With rev-vdW-DF2, we obtain for monoclinic C2H3CuClN [P21/m] a volume per atom of 12.6 Å3/atom.
Calculations on tetragonal Zn2OS [I-42d] with strained cells' levels (r2SCAN, without spin-orbit coupling) yield a valence-band deformation potential of 1.6 eV.
Calculations on rhombohedral CuCrO2 [R-3m] with revTPSS yield a formation energy from the elements of -1.42 eV/atom. In experiments on it, the formation enthalpy is -670.8 kJ/mol, or -1.738 eV/atom (delafossite 3R, powder, 298 K, third-law analysis of literature emf data with measured heat capacity).
With r2SCAN, we obtain for monoclinic Ca2HgO2Cl2 [C2/m] an n-type DOS effective mass of 0.68 mₑ, an effective DOS Nc (T = 300 K) of 1.4e+19 cm⁻³, an energy of the next conduction band above the lowest one of 2.64 eV, a hole effective mass of 3.1 mₑ, a mdh* of 6.0 mₑ and an effective DOS Nv (T = 300 K) of 3.7e+20 cm⁻³.
Calculations on tetragonal LaAg2PuO2Te2 [P4mm] with r2SCAN yield a formation energy from the elements of -1.98 eV/atom.
Calculations on amorphous Si0.68Ca0.32OxNy (N/(N+O) = 0.18) with r2SCAN+rVV10 (remark: a learned potential made the glass) yield a 300 K min. thermal conductivity (Cahill-Pohl) of 1.1 W m-1 K-1, a glass-limit thermal conductivity from Cahill's formula for T ≫ ΘD of 1.3 W m-1 K-1, a longitudinal sound speed cL of 6.13 km s⁻¹ and a shear wave velocity of 3.47 km s⁻¹.
Calculations on vanadium-site chromium in AlB2-type VB2 [P6/mmm] (1-in-8 replacement) with r2SCAN yield a ΔE_sub of 1.60 eV.
With r2SCAN, we obtain for cubic Fr2NaScF6 [Fm-3m] a G-modulus of 17.6 GPa, a Young's modulus (Y) of 45.9 GPa, a negative ratio of transverse to axial strain of 0.30, a density of 5.80 g/cm3, a bulk modulus of 39.0 GPa and a universal elastic anisotropy index of 0.87.
Calculations on monoclinic Pt2FeNi2Si2 [C2/m] (120-degree spiral spin configuration) with r2SCAN yield a theoretical energy gap of 0.00 eV.
Calculations on monoclinic AuZn5 [P21/m] with PET-OMat-S (machine-learned potential) yield a volume per atom of 15.7 Å3/atom.
Calculations on hexagonal NbPdS2 [P63/mmc] with r2SCAN yield a Fermi-level DOS projected onto Pd 4d orbitals (per eV per Pd atom) of 0.58, a Fermi-level DOS projected onto Nb 4d orbitals (per eV per Nb atom) of 0.70 and a Fermi-level DOS projected onto S 3p orbitals (per eV per S atom) of 0.16.
Calculations on Pb2SnS2Te [P-3m1] (at 4 GPa) with r2SCAN yield a relative volume change of -6.530 %.